{"formula": "Na2NdBiTe4", "sg": "P2/m, #10", "xc": "r²SCAN+rVV10", "mean atomic volume [Å^3/atom]": 32.6}
{"formula": "Mg6CuSi", "sg": "Amm2, #38", "xc": "r²SCAN", "mean atomic volume [Å^3/atom]": 19.5}
{"formula": "Li3Sr2TaN4", "sg": "Pnnm, #58", "xc": "r²SCAN", "mean atomic volume [Å^3/atom]": 13.6}
{"formula": "YSI", "sg": "R-3m", "xc": "r²SCAN+rVV10", "mean atomic volume [Å^3/atom]": 31.3}
{"formula": "Sr3Ir2Sb3", "sg": "Cmcm, #63", "xc": "r²SCAN+rVV10", "mean atomic volume [Å^3/atom]": 26.3}
{"formula": "ordered CuGaSe0.25S0.25Te1.5", "sg": "Pm, #6", "xc": "PET-MAD-S 1.6 (machine-learned potential)", "mean atomic volume [Å^3/atom]": 22.0}
{"formula": "NH4NO3-II", "xc": "r²SCAN+rVV10", "mean atomic volume [Å^3/atom]": 8.1, "experiment": "NH4NO3 (P42): volume = 8.65 Å³/atom (123 K, diffraction)"}
{"formula": "K2GaV3O10", "sg": "Pna21", "xc": "r²SCAN+U", "mean atomic volume [Å^3/atom]": 14.5}